DFT results

SrZn2Sb2 [P-3m1], keeping the CaZn2Sb2 lattice
functional: PW91
calculated energy gap: 0.00 eV
measured: unstrained SrZn2Sb2 (P-3m1): band gap 0.27 eV (polycrystal, thermal gap from the Seebeck maximum)

HfSnS4 [I-4]
functional: PBEsol
mean long-wavelength refractive index: 2.412

CrO(AsO4) [Cc]
functional: r2SCAN
density ρ: 3.45 g/cm³
cohesive energy (E_coh): 4.47 eV per atom

K2Ca8O9 [R-3m]
functional: r2SCAN
density ρ: 2.90 g/cm³
cohesive energy (E_coh): 5.15 eV per atom
DOS at the Fermi level: 0.191 per eV per atom

fcc elemental silver
functional: PBE
volume per atom: 17.9 Å³ per atom
measured: volume 17.06 Å³/atom (diffraction)

Rb2SiH6 [Fm-3m]
functional: r2SCAN+rVV10
formation enthalpy: -0.28 eV per atom

RbCu2Si [R-3m]
functional: PBEsol
intrinsic (phonon-limited) resistivity along the easy transport direction at 300 K: 12.98 μΩ-cm
ρ_max/ρ_min over crystal directions: 48.67
ρph(77 K) from Ziman's resistivity formula: 3.76 μΩ-cm
temperature coefficient of the phonon-limited resistivity at 300 K: 0.35 % per K
Drude transport lifetime τtr at T = 300 K: 9.7 fs
PBEsol plasma energy: 5.11 eV

Hf5NiSb3 [P63/mcm]
functional: PET-OMat corrected by r2SCAN
melting enthalpy normalized to the cold crystal's volume: 1.99 kJ/cm³

zinc-blende InP [F-43m], +0.75% biaxial strain in the (111) plane
functional: PBEsol
volume per atom: 25.6 Å³ per atom
measured: unstrained InP (F-43m): volume 25.27 Å³/atom (diffraction)

strontium hydride [Fm-3m]
functional: PET-OMAD-S (machine-learned potential)
Voigt–Reuss–Hill shear modulus: 22.43 GPa
Hill-averaged Young's modulus: 55.85 GPa
elastic constant C11: 64.06 GPa
elastic constant C12: 22.68 GPa
elastic constant C44: 23.68 GPa
ν (Hill average): 0.245

antimony-doped WS2 with a dopant concentration of 10^15.7 cm⁻³, grown at 775 °C and anion share 0.6
functional: VASP (PBEsol with hybrid band edges)
log10 hole carrier concentration (cm-3): 14.42
dopant supersaturation: 0.474 eV

Li3SiB3O8 [P2]
functional: r2SCAN
magnetization M: 0.00 Bohr magnetons per atom

BaFeCoAs2 [I-4m2]
functional: PBE
remark: doubtful: the average over energy may be far from the value at the Fermi level itself, and can even change the other way
density of states within about 0.4 eV of the Fermi energy: 0.677 states/eV per atom

Li5NiCuSi2 [P3m1]
functional: r2SCAN
density ρ: 3.02 g/cm³
cohesive energy (E_coh): 3.14 eV per atom
DOS at the Fermi level: 0.434 per eV per atom

GaAl2P3 [I-4m2]
functional: HSE06@PBE
calculated direct band gap: 2.598 eV

L10 PtZn, 2.5 GPa
functional: PBEsol+SOC
density of states within about 0.2 eV of the Fermi energy: 0.217 states/eV per atom
Fermi velocity averaged over the Fermi surface: 10.94 10⁵ m/s

zinc-blende cadmium telluride [F-43m], 4 GPa
functional: SevenNet-l3i5 (machine-learned potential)
volume per atom: 33.2 Å³ per atom
measured: CdTe (F-43m) at ambient pressure: volume 34.01 Å³/atom (diffraction)

Li3UO4 [I4/mmm]
functional: r2SCAN+U
density ρ: 6.40 g/cm³
energy relative to the most stable decomposition products: -37 meV/atom

sulvanite Cu3NbSe4 [P-43m]
functional: PET-OMAD-S (machine-learned potential)
mean phonon thermal conductivity κph at a temperature of 300 K: 5.163 W/(m K)
average κL at 300 K (isotopically pure): 5.232 W/(m K)

rock-salt BaTe [Fm-3m], -1% biaxial strain in the (110) plane
functional: GW (G0W0 from PBE)
calculated direct band gap: 2.797 eV

YbRu2Ge2 [I4/mmm]
functional: r2SCAN
magnetization M: 0.00 Bohr magnetons per atom

Lu3CoAl3Si2 [P-62m]
functional: PBE
density ρ: 7.46 g/cm³
energy relative to the most stable decomposition products: -57 meV/atom
cohesive energy (E_coh): 4.81 eV per atom
DOS at the Fermi level: 0.29 per eV per atom

LuBi2O4I [P4/mmm]
functional: r2SCAN
calculated smallest direct band-gap energy Eg,dir: 2.30 eV

MgAu2Cl4 [C2/m]
functional: HSE06
calculated smallest direct band-gap energy Eg,dir: 3.49 eV

TiPd3 [P63/mmc]
functional: r2SCAN
volume per atom: 14.8 Å³ per atom
measured: TiPd3 (Pm-3m): volume 13.94 Å³/atom (diffraction)

hcp Zn [P63/mmc]
functional: PBEsol
phonon-induced electrical resistivity parallel to the basal plane at 300 K: 5.203 μΩ-cm
phonon contribution to the c-axis resistivity at 300 K: 5.815 μΩ-cm
electron-phonon coupling constant λ: 0.390
electron mean free path (EMFP) at 300 K: 18.42 nm
measured: resistivity 5.9 μΩ cm (hexagonal, single crystal, in the basal plane, 298 K), resistivity 6.13 μΩ cm (along c, 298 K), electron–phonon coupling constant 0.38 (by McMillan's formula, from measured Tc with mu* = 0.13)

CdZnCl4 [C2/m]
functional: PET-OMAD-S+D3(BJ) (machine-learned potential)
Voigt–Reuss–Hill shear modulus: 13.78 GPa
Hill-averaged Young's modulus: 35.54 GPa

(N2H4)(Se6Br4) [P-1]
functional: r2SCAN+D4
magnetization M: 0.00 Bohr magnetons per atom

V2ReIr [Fm-3m], non-spin-polarized
functional: r2SCAN
density ρ: 14.54 g/cm³
cohesive energy (E_coh): 6.38 eV per atom
DOS at the Fermi level: 1.26 per eV per atom

CdTe with 50% ZnTe, doped with 10^19.3 cm⁻³ P, grown at 1000 °C with anion share 0.42 and 10^0 bar of hydrogen, annealed at 400 °C
functional: our DFT code (r2SCAN)
log10 hole carrier concentration (cm-3): 19.30
acceptor transition level relative to the VBM: 0.0472 eV
base-10 logarithm of the compensating charge per cubic centimeter: 14.54
dopant supersaturation: -0.355 eV

Zr3N4 [Fd-3m]
functional: PBEsol
calculated energy gap: 0.50 eV
measured: Zr3N4 (cubic Th3P4 type, I-43d): band gap 1.6 eV (direct; spectroscopy combined with theory, soft X-ray spectroscopy)

Cs2CuInCl6 [I4/mmm]
functional: r2SCAN+rVV10
volume per atom: 26.2 Å³ per atom